{"formula": "HfZrB4", "sg": "P6/mmm", "xc": "r²SCAN", "heat of formation [eV atom⁻¹]": -1.07}
{"formula": "Y4Pt3Zn", "sg": "No. 25", "xc": "r²SCAN", "heat of formation [eV atom⁻¹]": -1.12}
{"formula": "Pb3GeSn2", "sg": "No. 156", "xc": "GGA-PBEsol", "computed energy band gap [eV]": 0.00}
{"formula": "alpha-CF4", "measured": "volume = 13.32 Å³/atom (diffraction)", "xc": "HSE06+D3", "average volume per atom [Å3/atom]": 13.4}
{"formula": "SrMn2P2", "sg": "No. 69", "xc": "MACE-MPA-0 (machine-learned potential)", "average volume per atom [Å3/atom]": 17.3}
{"formula": "LaAuAs", "sg": "No. 194", "xc": "r²SCAN", "electron occupation of the 5d subshell per lanthanum atom": 2.1, "DOS-weighted average of E − EF over occupied La 5d states [eV]": -3.03, "electron occupation of the 4f subshell per lanthanum atom": 0.2, "DOS-weighted average of E − EF over occupied La 4f states [eV]": -2.56, "electron occupation of the 5d subshell per gold atom": 9.5, "DOS-weighted average of E − EF over occupied Au 5d states [eV]": -5.18}
{"formula": "FeAl", "sg": "Imma", "case": "+2% biaxial strain in the (001) plane", "measured": "unstrained FeAl (Pm-3m): volume = 12.32 Å³/atom (diffraction)", "xc": "r²SCAN", "average volume per atom [Å3/atom]": 13.1}
{"formula": "Hf(0001) on BN(110) (zinc blende structure)", "xc": "r2SCAN+rVV10", "remark": "this method failed its lab check", "work of separation W_sep [J m-2]": 2.91, "work of adhesion Wad (at most 2γ_metal) [J m-2]": 2.91, "equilibrium wetting angle θeq [deg]": 70}
{"formula": "Ag2TiTeO6", "sg": "No. 146", "case": "at 300 K", "xc": "r²SCAN", "median velocity of phonons carrying heat along the worst-conducting direction [km/s]": 2.4, "median relaxation time τ of the heat carriers in the most thermally resistive direction [ps]": 5.0}
{"formula": "Rb2KVF6", "sg": "P-1", "xc": "r2SCAN+U", "hole effective mass along a direction 8° from [110] [m₀]": 49}
{"formula": "Cs3Ta8Te4Se6S6", "sg": "P-6m2", "xc": "r²SCAN", "remark": "the magnetic order is undecided", "net spin moment [μB per atom]": 0.00}
{"formula": "AcSb3S6", "sg": "P21/m", "xc": "r2SCAN+rVV10", "E_hull [meV atom⁻¹]": 13, "cohesive energy (E_coh) [eV atom⁻¹]": 3.93, "crystallographic density Dx [g cm⁻³]": 4.93, "E_form (SOC) [eV atom⁻¹]": -0.857}
{"formula": "chalcopyrite-type CuPN2", "case": "Nb(Cu) center, 1 in 10", "xc": "r²SCAN", "a-axis length [Å]": 4.510, "unit-cell parameter c [Å]": 7.684, "mean dopant–neighbour distance over the 4 closest atoms [Å]": 2.213, "change in average atomic volume [%]": 2.116}
{"formula": "Ga3P2As", "sg": "No. 119", "xc": "PET-OMat-S (machine-learned potential)", "lowest Γ-point phonon frequency excluding acoustic modes (imaginary reported as negative) [1/cm]": 80.26}
{"formula": "C10H16BrN2O2S4Sb", "sg": "No. 2", "xc": "r2SCAN+rVV10", "E_hull [meV atom⁻¹]": 204, "cohesive energy (E_coh) [eV atom⁻¹]": 4.26, "crystallographic density Dx [g cm⁻³]": 2.09, "E_form (SOC) [eV atom⁻¹]": -0.193}
{"formula": "SrPt2Ge", "sg": "R-3m", "xc": "AM05", "remark": "doubtful: it includes the strain energy of another functional's geometry", "heat of formation [eV atom⁻¹]": -0.65}